Compound & Space group & Case & Theory & Remark & Result & experiment \\
\hline
Y5Co2Al2 & Pbam & - & r2SCAN & - & EFG tensor eigenvalue V_zz for Co -2.35 ×10²¹ V/m²; asymmetry parameter of the electric field gradient at Co 0.87; Co quadrupolar coupling constant C_Q (absolute value) 23.9 MHz; highest-frequency Co NQR line 4.71 MHz; EFG tensor eigenvalue V_zz for Al -1.14 ×10²¹ V/m²; asymmetry parameter of the electric field gradient at Al 0.44 & - \\
hexagonal molybdenum nitride (MoN2) & P-6m2 & - & M11 & - & calculated smallest direct gap 5.923 eV & - \\
HfNi4Ga & F-43m & - & r2SCAN & - & 5d-projected electron count per Hf site in the occupied bands 3.2; mean energy of the filled hafnium 5d states measured from the Fermi level -3.25 eV; 3d-projected electron count per Ni site in the occupied bands 8.8; mean energy of the filled nickel 3d states measured from the Fermi level -2.24 eV; 4s-projected electron count per Ga site in the occupied bands 1.2; mean energy of the filled gallium 4s states measured from the Fermi level -7.57 eV & - \\
orthorhombic cesium tin arsenide (Cs2SnAs) & Pbcm & - & r²SCAN+rVV10 & - & d_NN(Sn–As) 2.76 Å; d_NN(Cs–As) 3.60 Å & - \\
cubic barium tungsten indium oxide (Ba2WInO6) & Fm-3m & Ca dopant on a Ba site (Ca_Ba), 1 in 8 & PBEsol & doubtful: the average over energy may be far from the value at the Fermi level itself, and can even change the other way & D(E) averaged from about 0.4 eV below to about 0.4 eV above E_F 0.558 states/eV per atom & - \\
orthorhombic titanium ruthenium arsenide (TiRuAs) & Ima2 & - & r2SCAN & - & bulk modulus 201 GPa & - \\
tetragonal BiOCl & - & Cl-site vacancy (V_Cl), in the growth that favours it most & r²SCAN+rVV10 with HSE06 band edges & further charges may be stable & midgap formation energy -0.20 eV & - \\
VCo4H5 & I4/m & - & PBEsol & - & formation energy -0.17 eV per atom & - \\
monoclinic scandium manganese gallium carbide (Sc2Mn2Ga2C) & C2/m & - & r2SCAN & - & elastic constant C44 98.8 GPa; elastic constant C55 73.7 GPa; elastic constant C66 70.8 GPa; elastic constant C15 10.3 GPa; elastic constant C25 -4.0 GPa; elastic constant C35 8.5 GPa & - \\
(Ga0.875Co0.125)2O3 & C2/m & statistically disordered mixed crystal & r2SCAN & - & average Ga–O nearest-neighbor distance 1.94 Å; average Co–O nearest-neighbor distance 1.89 Å & - \\
trigonal potassium gallium chromium oxide (KGaCr2O8) & P-3 & - & r²SCAN shifted to the HSE06 gap & - & long-wavelength limit of the optical refractive index n_∞ 2.03; ε_∞ 4.12; real refractive index (589 nm) 2.12; static electronic birefringence 0.034; optical anisotropy Δn (589 nm) 0.038; Abbe's number 16 & - \\
tetragonal intermetallic La2MnPt4Sn3 & P-4m2 & - & r2SCAN & - & N(E_F) 0.49 per eV per atom & - \\
hexagonal Zr4AlC2As & P-6m2 & - & PBEsol & - & lowest zone-centre optic mode frequency (negative when imaginary) 84.10 1/cm; phonon-limited in-plane resistivity ρ_ab at room temperature 28.91 μΩ cm; phonon-limited resistivity along the c axis at room temperature 75.57 μΩ cm; dimensionless electron–phonon coupling λ_el-ph 0.460; conduction-electron mean free path at room temperature 4.672 nm & - \\
tetragonal intermetallic CrAl3 & I4/mmm & -2% uniaxial strain along [001] & SOGGA11 & not the ground state & D(E) averaged from about 0.2 eV below to about 0.2 eV above E_F 0.626 states/eV per atom; spin polarisation in the vicinity of the Fermi level 29.16 %; maximum site-projected spin moment 1.757 μB & - \\
hexagonal GeO2 & - & Hf-Y pair (Hf_Ge–Y_Ge) & HSE06 & Hf_Ge–Y_Ge(-1) is lower with its parts further apart; Y_Ge can rearrange into a lower defect & E_bind for E_F at midgap (energy cost of separating the pair) -0.23 eV; E_bind for E_F at the CBM (energy cost of separating the pair) -0.23 eV & - \\
tetragonal cobalt tungsten silicide (Co5WSi4) & P4/mmm & - & TM & doubtful: it includes the strain energy of another functional's geometry & formation energy -0.51 eV per atom & - \\
tetragonal intermetallic Zr2Pt9Ga & P4/mmm & - & r2SCAN & - & worst-axis resistivity scaling figure of merit ρ_0 × λ 34.8 ×10⁻¹⁶ Ω m² & - \\
monoclinic C10Br8N2 & P21/c & at 2 GPa & LDA & - & average electron effective mass 1.35 m_0 & - \\
cubic Cs2NaFeCl6 & - & on the r2SCAN+U+rVV10 structure & r²SCANh & - & calculated energy gap 2.76 eV & optical gap = 2.1 eV (roughly, at room temperature, by optical absorption and photoluminescence, on a single crystal) \\
rhombohedral indium hafnium sulfide (InHfS2) & R-3m & - & r2SCAN & - & L* (CIELAB colour) 63; colour parameter a* 26; b* (CIELAB color) -4; C* value in CIELAB color space 27 & - \\
tetragonal Cs2VIBr5 & I4mm & - & r²SCAN with spin–orbit coupling & - & V orbital moment for magnetization along the b axis -0.018 μB; I orbital moment for magnetization along the b axis 0.009 μB; vanadium orbital moment m_orb for S ∥ c -0.062 μB; iodine orbital moment m_orb for S ∥ c 0.015 μB & - \\
orthorhombic intermetallic Zr2Ga2Al & Fdd2 & - & r2SCAN & - & Ga quadrupolar coupling constant C_Q (absolute value) 28.7 MHz; highest-frequency Ga NQR line 15.1 MHz; EFG tensor eigenvalue V_zz for Al 0.93 ×10²¹ V/m²; asymmetry parameter of the electric field gradient at Al 0.53; Al quadrupolar coupling constant C_Q (absolute value) 3.31 MHz; highest-frequency Al NQR line 0.945 MHz & - \\
monoclinic C12H22Au2Cl6F4P2 & C2/m & - & r²SCAN+rVV10 & - & elastic constant C44 2.6 GPa; elastic constant C55 5.8 GPa; elastic constant C66 2.0 GPa; elastic constant C15 1.1 GPa; elastic constant C25 0.2 GPa; elastic constant C35 -2.8 GPa & - \\
rhombohedral Bi3Sb3WO12 & R3 & - & MS0 & - & average electron effective mass 0.97 m_0 & - \\